First-principles data

Formula  Space group  System  Theory  Remark  Result  experiment
O5 Sc2 Ti1  No. 63  +1.6% biaxial strain in the (001) plane  r2SCAN  -  mean atomic volume 12.9 Å^3/atom  -
Hf3 Mo2 Pd1  No. 65  -  r2SCAN  -  reflectance at a wavelength of 450 nm 44 %; reflectance at a wavelength of 550 nm 54 %; reflectance at a wavelength of 633 nm 55 %; reflectance at a wavelength of 650 nm 56 %  -
Ga16 Po1 Se16 Sr7 Te16  No. 3  -  HSEsol  -  mean atomic volume 29.4 Å^3/atom  -
CuOs2F12  P-1  -  r²SCAN+rVV10  -  calculated minimum direct energy gap 0.97 eV; calculated E_gap with SO coupling 0.89 eV  -
SrTa2Ir2  I4/mmm  -  r2SCAN  -  mean atomic volume 21.3 Å^3/atom  -
A15 V3Au  Pm-3n  -  r2SCAN  -  mean atomic volume 14.6 Å^3/atom  V3Au (Pm-3m): volume = 15.57 Å³/atom (diffraction)
Mn0.25Sc0.75IrSi  No. 62  random alloy  r2SCAN  -  mean atomic volume 15.5 Å^3/atom  -
Ba2 Bi3 P1 Zn4  No. 21  -  MACE-MPA-0 (machine-learned potential)  doubtful: it relaxed to a cell whose proportions differ from the given one's by over 8%  G_H 10.91 GPa; polycrystalline Young's modulus (Hill) 30.27 GPa; maximum phonon frequency at Γ (simulation cell) 175.3 1/cm; mixing enthalpy with respect to I4/mmm BaZn2Bi2 and I4/mmm BaZn2P2 26.29 meV per atom; Poisson's ratio (Voigt–Reuss–Hill average) 0.387; longitudinal sound speed in the polycrystalline material 2.831 km s⁻¹  -
C7H4F2O2  P21/c  -  r²SCAN+rVV10  -  VB1–VB2 splitting 0.00 eV  -
Ni4ZnSn  C2/m  -  r2SCAN  -  Bader volume averaged over Ni sites 11.9 Å³; Bader volume averaged over Zn sites 11.2 Å³; Bader volume averaged over Sn sites 15.4 Å³  -
Ir1 Sb2  No. 14  at 600 K  r2SCAN  -  ω at 50% κ_ph accumulation (100 nm grains) 73 1/cm; ω at 90% κ_ph accumulation (100 nm grains) 134 1/cm  -
LaOBr(001) grown on RuO2(100)  -  -  r²SCAN+rVV10  an idealized interface; this method failed its lab check  frozen-ion A/C of the interface 12.0 m²/F; ΔEOT in the optical (ion-clamped) limit 4.1 Å  -